Simulation summary

## H6IrLiNa2 in P-3m1
DFT (r2SCAN) results
calculated E_gap: 3.61 eV

## S4Se6Si4Sn in I-4
hybrid DFT (HSE06) results
calculated E_gap: 2.86 eV

## NbTaW2 in P4mm
DFT (LDA) results
calculated E_gap: 0.00 eV

## magnesium ditantalate in P321
hybrid DFT (HSE06) results
calculated E_gap: 5.13 eV
expt.: MgTa2O6 (P42/mnm): band gap = 4.28 eV (absorption edge in optical transmission)

## silicon(IV) chloride in C2/c, at 3 GPa
rev-vdW-DF2 results
calculated E_gap: 5.45 eV

## AlTaW4 in Cmmm
hybrid DFT (HSE06) results
calculated E_gap: 0.00 eV

## cubic perovskite strontium ferrate(IV), +1.5% (110) biaxial strain
rVV10 results
calculated E_gap: 0.00 eV
expt.: SrFeO3 (Pm-3m): band gap = 0.0 eV (film, ellipsometry)

## Cs4SrCd3F12 in Im-3m
DFT (r2SCAN) results
calculated E_gap: 4.78 eV

## Au2Zn in Cmcm
DFT (r2SCAN) results
calculated E_gap: 0.00 eV

## O3RbTiTl in Cmcm
hybrid DFT (HSE06) results
calculated E_gap: 4.15 eV

## Mg2Mn3O8 in Pmn21
hybrid DFT (HSE06) results
calculated E_gap: 3.46 eV

## HoMn2 in Fd-3m
DFT (r2SCAN) results
remark: 4f levels left out
calculated E_gap: 0.00 eV

## B2P2N2Br4Cl6 in Cmce
hybrid DFT (HSE06) results
calculated E_gap: 4.45 eV

## CdPb2S5Sn2 in R-3m
mBEEF results
calculated E_gap: 0.64 eV

## BaGd2O5Pd in P4/mbm
hybrid DFT (HSE06) results
calculated E_gap: 3.95 eV

## Ir4Sr3Zn2 in C2/m
DFT (r2SCAN) results
calculated E_gap: 0.00 eV

## AgF4Sb in I41md
DFT (r2SCAN) results
calculated E_gap: 2.67 eV

## (110)-oriented Al4AuSc5 surface in P4/mmm, thickness t = 9.5 Å
hybrid DFT (HSE06) results
calculated E_gap: 0.00 eV

## InPdTb in P-62m
DFT (PBEsol) results
calculated E_gap: 0.00 eV

## C12H11Cl3CoN6 in P-1, at 1 GPa
RS-DDH results
calculated E_gap: 4.85 eV

## Mg9O24V10 in P-1
r²SCAN+U results
calculated E_gap: 0.72 eV

## AuCl6CuRb in P1
hybrid DFT (HSE06) results
calculated E_gap: 2.63 eV

## IrLa3Te2 in Fddd
r²SCAN+rVV10 results
calculated E_gap: 0.00 eV

## double perovskite neodymium magnesium titanate
r²SCAN+rVV10 results
remark: 4f levels left out
calculated E_gap: 3.86 eV